Calculated properties

[HSE06] hexagonal Sr2Zn3Al in P-6m2, #187: E_f = -0.21 eV/atom
[r²SCAN] MnNbVSe4 in Cm: DOS at EF = 0.17 per eV per atom
[r2SCAN+rVV10] a-Si–As–Te–S (14 at.% Si, 9 at.% As, 71 at.% Te and 6 at.% S) (remark: a learned potential made the glass): density = 4.95 g/cm3
[r2SCAN+SOC] trigonal Ti3NbAl2N2 in P3m1, #156: average volume per atom = 13.3 Å^3/atom
[r2SCAN+U] orthorhombic BaCo(PO4)F in P212121, #19: bulk elastic modulus = 77 GPa
[r2SCAN+rVV10] rhombohedral TlPbTeI in R3m, #160: n(Te 5s) per atom summed over filled states = 1.7, band center ε_5s − E_VBM of occupied Te states = -10.78 eV, n(Te 5p) per atom summed over filled states = 4.4, band center ε_5p − E_VBM of occupied Te states = -2.04 eV, n(I 5p) per atom summed over filled states = 5.2, band center ε_5p − E_VBM of occupied I states = -2.65 eV
[r2SCAN with HSE06 band edges] orthorhombic Mg8B5N10I in Imma, #74, B-on-N antisite defect, Wyckoff position 16j (0.14, 0.12, 0.1), chemical potential limit giving the lowest defect formation energy (remark: further charges may be stable): defect formation energy at mid-gap = 3.78 eV
[HSE06] diamond cubic silicon, complex formed by a substitutional Au dopant and a Li interstitial (remark: another spin is within 0.1 eV): net magnetic moment of the defect with charge +1 = 3 μ_B, net magnetic moment of the defect with charge 0 = 2 μ_B
[r²SCAN] Li7CrN4 in P-43m: density = 2.41 g/cm3, decomposition energy (negative if stable) = 47 meV/atom, cohesive energy = 3.49 eV/atom, D(EF) = 0.23 per eV per atom
[r²SCAN] amorphous gallium-oxygen (40 at.% Ga and 60 at.% O), Au at the Ga position, mean of the individual site values (remark: the same calculation in HSE06 failed its lab check; a learned potential made the glass): (+/0) level relative to the valence band maximum = 0.33 eV, acceptor ionization energy (0/−) = 1.84 eV, (−/2−) level relative to the valence band maximum = 1.89 eV, (0/2−) level relative to the valence band maximum = 1.87 eV
[r2SCAN with HSE06 band edges] rock salt cadmium sulfide in Fm-3m, #225, Ag at the Cd position: unpaired electron count at charge 0 = 1, unpaired electron count at charge -1 = 0.00
[HLE17] tetragonal Mg4PdTl in I422, #97: calculated electronic band gap = 0.00 eV
[rVV10] tetragonal TiRh in P4/mmm, #123: magnetization M = 0.00 μB/atom
[r2SCAN+rVV10] rhombohedral thallium bismuth telluride in R-3m, #166: average volume per atom = 34.8 Å^3/atom
[HSE06] tetragonal TiVMoO6 in P42nm, #102: ion-clamped dielectric constant = 6.86, refractive index = 2.62, birefringence magnitude = 0.029, reflectivity below the band gap = 0.200, electronic part of the polarisability (αel) = 15.2 Å³ per formula unit
[SCAN] rock salt strontium sulfide in Fm-3m, #225 (remark: without LO-TO splitting): maximum zone-center phonon frequency (no LO-TO splitting) = 194 1/cm; vs lab value: zone-centre TO phonon = 185 cm⁻¹
[r²SCAN] monoclinic VAu in C2/m, #12: G = 41.0 GPa, elastic modulus (E) = 112 GPa, Poisson's ratio = 0.36, density = 13 g/cm3, inverse volume compressibility = 133 GPa, A^U = 0.82
[r²SCAN] rhombohedral MgIn4SnS8 in R3m, #160: optical dielectric constant (real part, 633 nm) = 7.5, absorptive part ε2 of the complex permittivity for 633 nm light = 0.80
[r²SCAN] trigonal Ba3CaPa2O9 in P-3m1, #164: in-plane (ab) hole effective mass = 2.2 m0, hole eff. mass (c direction) = 1.3 m0
[r2SCAN shifted to the HSE06 gap] trigonal BiGaSeO6 in P-31c, #163: direct absorption edge (α = 1 μm⁻¹) = 3.53 eV, calculated onset energy in excess of the band gap Eg = 0.42 eV, direct absorption edge (α = 10 μm⁻¹) = 3.73 eV, α_dir(589 nm) = 0.00 per μm, η_max of an ideal 0.5 μm thick solar cell (direct transitions only) = 1.0 %
[r²SCAN] Ba3V2O8 in R-3m: calculated electronic band gap = 4.19 eV; vs lab value: band gap = 3.57 eV (powder, UV-vis diffuse reflectance)
[r²SCAN] monoclinic La2Au2Al in C2/m, #12, Al 2p level, reference: aluminium, in space group 225: core-electron binding energy (CEBE) measured from the Fermi level = 72.00 eV, core-level shift = -0.70 eV, initial-state contribution to the binding energy shift = -0.59 eV, final-state contribution to the core-level shift = -0.11 eV
[r2SCAN+U] rhombohedral MgCoFe4O8 in R3m, #160, T = 600 K: phonon frequency below which 50% of the heat is carried = 73 1/cm, phonon frequency below which 90% of the heat is carried = 175 1/cm
[full matrix elements in PBEsol, on HSE06's bands] orthorhombic RbTl2NbO4 in Imm2, #44: μn computed using full matrix elements = 15 cm²/Vs